According to r2SCAN+rVV10, face-centered cubic Au(100)/trigonal La2O2Se(01-11), lattice match 2 has a shortest interfacial contact distance of 2.47 Å and a potential step due to the interface dipole of 1.49 eV.

At the DFT-r2SCAN level, epsilon-Ti2N(0 0 1) surface (outermost layer a half layer of Ti2N, subsurface Ti2N) shows a mean in-plane tensile surface stress of 0.4 N/m.

At the DFT-r2SCAN level, La3ZrAl8 in R3m shows an unscreened plasma frequency of 2.24 eV, an rms band velocity at the Fermi level of 2.78 ×10⁵ m/s, a ρλ of 29.7 ×10⁻¹⁶ Ω m², a ħω_p,min of 1.99 eV, a max. plasma freq. of 2.35 eV and a ρλ along the most favorable axis of 26.4 ×10⁻¹⁶ Ω m².

According to DFT-r2SCAN, Cs2NbF6 in Cmcm has a hole effective mass along a of 9.9 m_e.

According to DFT-r2SCAN, Pd5Al2Ge in Pbam has an unscreened Drude plasma frequency ħω_p of 4.45 eV, a smallest eigenvalue of the unscreened plasma frequency tensor of 3.93 eV, a lowest bulk plasmon energy of 18.70 eV, a plasmonic FOM (−Re ε/Im ε) at 633 nm of 0.25, a percentage of solar radiation absorbed by an opaque slab of 37 % and a VLT (10 nm film) of 31 %.

At the BLYP level, KVO3 in Pbcm shows a calculated band gap of 2.9 eV. As measured, KVO3 (Pbcm) has a band gap of 3.1 eV (powder, 295 K, diffuse reflectance).

According to r2SCAN+rVV10, BaAgScSe3 in Cmcm (T = 300 K) has a phonon thermal conductivity (κph) of 1.5 W m-1 K-1, an isotope-pure lattice thermal conductivity (LTC) of 1.5 W m-1 K-1, a lattice thermal conductivity at a grain size of 100 nm of 1.2 W m-1 K-1, a phononic thermal diffusivity of 0.92 mm²/s, a constant-volume volumetric heat capacity ρc_v of 1.59 MJ/(m³ K) and a heat-capacity-weighted mean anharmonic linewidth relative to frequency (%) of 3.7.

At the r2SCAN+D3(BJ)-ATM level, Na2YCuI5Br in P1 shows an average volume per atom of 36 Å³/atom.

At the DD-RSH-CAM level, antisite sulfur on the antimony sublattice in InSbS3 in Pnma (remark: further charges may be stable) shows a (+/-) charge transition level above the VBM of 1.04 eV and a (+/-) charge transition level below the CBM of 1.20 eV.

According to DFT-r2SCAN, LaCu2Au4 in I4/mmm has a density of states at the Fermi level of 0.57 per eV per atom.

At the r2SCAN+U+rVV10 level, RbMnBr2Cl in R-3m shows a Néel temperature TN of 49 K, a molecular-field ordering temperature of 98 K, an asymptotic Curie temperature of -113 K, a magnon bandwidth of 11 meV, a spin-wave velocity vsw (maximum) of 4.4 km s⁻¹ and a minimum spin-wave velocity of 2.6 km s⁻¹.

According to r2SCAN + SOC, YbB6 in Pm-3m (remark: The undoped crystal's own electrons and holes change the coefficient by 10 μV/K or more up to 10²¹ per cm³ at 300 K, up to 10²¹ at 600 K and up to 10²¹ at 900 K, and the second set's often at heavier doping and lower temperature too. Those values, of which some even have their sign reversed, hang on the gap, and on giving electrons and holes the same relaxation time. r2SCAN usually makes a gap too narrow; The holes are so heavy that they may hop rather than move in bands, which the calculation assumes) has a thermoelectric power of the undoped crystal at 300 K with density-of-states scattering of -192 μV K⁻¹, a thermoelectric power of the undoped crystal at 600 K with density-of-states scattering of -131 μV K⁻¹ and a thermoelectric power of the undoped crystal at 900 K with density-of-states scattering of -104 μV K⁻¹.

According to r2SCAN+rVV10, RbKSiS3 in C2/m has an n-type DOS effective mass of 1.1 m_e, a 300 K effective density of conduction-band states NC of 3e+19 per cm³, an energy separation to the next conduction band of 0.88 eV, a hole effective mass of 4.4 m_e, a hole DOS mass mdh of 4.1 m_e and an effective density of states in the valence band at 300 K of 2.1e+20 per cm³.

According to DFT-r2SCAN, Sr2Pd3O8 in R-3m (T = 600 K) has a wavenumber below which vibrational modes carry 50% of the heat current of 73 cm-1 and a wavenumber below which vibrational modes carry 90% of the heat current of 251 cm-1.

According to DFT-r2SCAN, MoSi2-type Au2Al in I4/mmm has a main component Vzz of the EFG tensor at Al of -0.13 ×10²¹ V/m², an asymmetry parameter of the electric field gradient at Al of 0.00, an unsigned quadrupole coupling constant (QCC) of Al of 0.465 MHz and a highest Al NQR frequency of 0.140 MHz.

According to DFT-r2SCAN, Dy3AgGeS7 in P63 (remark: 4f levels left out) has a convex hull distance ΔE_hull of 10 meV/atom and a mass density of 5.95 g/cm^3.

According to r2SCAN+rVV10, LaYNi2Te5 in C2 has a ΔEf of -1.0 eV per atom.

According to DFT-r2SCAN, Sc3GaAl3Ge2 in P-62m has a mass density of 4.477 g/cm^3, an avg. NN distance rNN of 2.633 Å, a length of lattice vector a of 6.860 Å, a cell length c of 3.920 Å and a mean bond length between the Ga site and its 9 nearest neighbours of 2.650 Å.

According to DFT-r2SCAN, ZrCr5Ga2 in P-4m2 has a mass density of 7.654 g/cm^3, an avg. NN distance rNN of 2.299 Å, a length of lattice vector a of 4.779 Å, a cell length c of 4.662 Å and a mean bond length between the Zr site and its 2 nearest neighbours of 2.331 Å.

According to r2SCAN+rVV10, C10H12O3 in P21 has an electron band mass of 4.10 m_e.

According to r2SCAN+rVV10, fcc Cu(111)/hexagonal SrCuAs(0001) (remark: this method failed a lab check: work of separation) has a work per unit area to separate the interface into two free surfaces of 1.17 J m-2.

According to DFT-r2SCAN, P2SeO7 in Pa-3 has a convex hull distance ΔE_hull of 114 meV/atom, a cohesion energy of 4.50 eV per atom and a mass density of 3.10 g/cm^3.

According to DFT-r2SCAN, Mn5Al in P-3m1 has an average volume per atom of 14 Å³/atom.

At the DFT-r2SCAN level, KLaGeS4 in P21 shows a refractive index for light polarized at θ = 3° from z and φ = 0° from x of 1.960, a refractive index nb (E ∥ b) of 2.192 and a refractive index for light polarized at θ = 87° from z and φ = 180° from x of 2.232.